Simulation summary

Within PBE+D3(BJ), a two-dimensional (2D) nanosheet of 3R-MoS2 (3 ML) is found to have a cleavage energy of 0.55 J/m². When Mg0.5Zn0.5O (alloy, P63mc) is measured, the band gap is 4.5 eV (film). ordered Mg0.5Zn0.5O (No. 115) ((100) plane strained biaxially by +0.8%) was studied in r2SCAN meta-GGA, where its theoretical smallest direct gap equals 2.449 eV. Within rev-vdW-DF2, a two-dimensional (2D) nanosheet of WSeTe (No. 164) (4 ML) is found to have a cleavage energy of 0.39 J/m². Ta2Ag (No. 164) was studied in DFT-LDA, where its density of states within about 0.2 eV of the Fermi level equals 0.751 states/eV per atom and its mean Fermi velocity equals 4.684 10⁵ m/s. InAl2N3 (No. 119) was studied in optB88-vdW, where its volume equals 12.2 Å³ per atom. The (001) facet of ordered In0.5Ga0.5Bi (No. 115) (4.8 Å thick film) was studied in DFT (PBEsol) (remark: doubtful), where its density of states within about 0.2 eV of the Fermi level equals 0.297 states/eV per atom. As measured, HfGe (Pnma) has a band gap of 0 eV (metallic, no gap). HfGe (No. 63) was studied in r2SCAN meta-GGA, where its theoretical band gap equals 0.00 eV. Within DFT (PBEsol), C15 CaAl2 (No. 227) is found to have a Poisson's ratio (Hill average) of 0.197, a longitudinal speed of sound in a polycrystal of 6.924 km/s, a transverse speed of sound in a polycrystal of 4.253 km/s and an elastic Debye temperature of 507.1 K. Na2GeIrO6 (No. 14) was studied in r2SCAN meta-GGA, where its largest atomic moment equals 1.01 μB, its magnetisation equals 0.00 T and its lead of parallel spins over the best other order equals -92.9 meV per magnetic atom. Within DFT (PBE), BP (No. 186) is found to have a magnetic moment of 0.00 μB per atom. In the lab, USeS (Pnma) shows a saturation moment per atom of 0.5 μB (magnetisation). USeS (No. 62) was studied in DFT (PBE), where its largest atomic moment equals 1.88 μB, its magnetisation equals 0.36 T, its size of the spin polarisation at Fermi level equals 100 % and its lead of parallel spins over the best other order equals 34 meV per magnetic atom. half-Heusler ThPtSn was studied in r2SCAN, of the electrons alone, where its refractive index equals 4.684 and its birefringence equals 0.000. Within r2SCAN+rVV10, Ru2VGa (No. 225) is found to have a volume of 13.2 Å³ per atom. YNi4As2 (No. 136) was studied in r2SCAN+rVV10, where its formation energy equals -0.67 eV per atom. Ag2FeO4 (Pnma) was studied in r2SCAN meta-GGA, where its density equals 6.03 g/cm³, its energy above competing phases equals 92 meV/atom and its cohesive energy equals 3.73 eV/atom. Within PBE+D3(BJ), a sheet of Hf2ZrS6 (C2/m) (1 layer) is found to have a cleavage energy of 0.39 J/m².